Simulation summary

In the lab, unstrained LiAl (NaTl type, Fd-3m) shows a resistivity of 10 μΩ cm (approximate value). With PBEsol, we obtain for β-LiAl (space group Fd-3m) (-3% uniaxial strain along [111]) a bulk resistivity at room temperature of 26.7 micro-ohm cm.
Calculations on hexagonal Au4BaK (space group #191) with r²SCAN yield a bulk resistivity at room temperature of 19.6 micro-ohm cm.
Calculations on cubic C3NZr4 (space group #221) with PBEsol yield a bulk resistivity at room temperature of 16.7 micro-ohm cm.
As measured, AuIn2 (Fm-3m) has a resistivity of 6.3 μΩ cm (273 K). With r²SCAN, we obtain for blue gold (AuIn2) a bulk resistivity at room temperature of 7.8 micro-ohm cm.
Calculations on trigonal Ga3Pt2 (space group #164) (under biaxial strain of +0.75% in the (0001) plane) with PBEsol yield a bulk resistivity at room temperature of 16.3 micro-ohm cm.
Calculations on hexagonal CaCdPd (space group #189) with PBEsol yield a bulk resistivity at room temperature of 10.4 micro-ohm cm.
As measured, RhO2 (P42/mnm) has a resistivity of 80 μΩ cm (film, 295 K). With PBEsol, we obtain for tetragonal rhodium dioxide (space group #136) (P = 1.5 GPa) a bulk resistivity at room temperature of 10.1 micro-ohm cm.
In experiments on unstrained Os (hexagonal close packed, P63/mmc), the resistivity is 9.5 μΩ cm (293 K). Calculations on hexagonal osmium (space group #194) (under biaxial strain of -0.8% in the (0001) plane) with PBEsol yield a bulk resistivity at room temperature of 6.5 micro-ohm cm.
With PBEsol, we obtain for B2 CdSc a bulk resistivity at room temperature of 22.2 micro-ohm cm.
In the lab, unstrained TiAl3 (phase not stated) shows a resistivity of 16.5 μΩ cm (fused sample). Calculations on orthorhombic titanium trialuminide (space group #65) (lattice fixed to that of CuAl3) with PBEsol yield a bulk resistivity at room temperature of 10.5 micro-ohm cm.
As measured, unstrained WC (P-6m2) has a resistivity of 19.2 μΩ cm (printed as conductivity). With PBEsol, we obtain for hexagonal tungsten carbide (under biaxial strain of +3% in the (0001) plane) a bulk resistivity at room temperature of 13.4 micro-ohm cm.
With PBEsol, we obtain for hexagonal PbSc2Te (space group #187) a bulk resistivity at room temperature of 52.7 micro-ohm cm.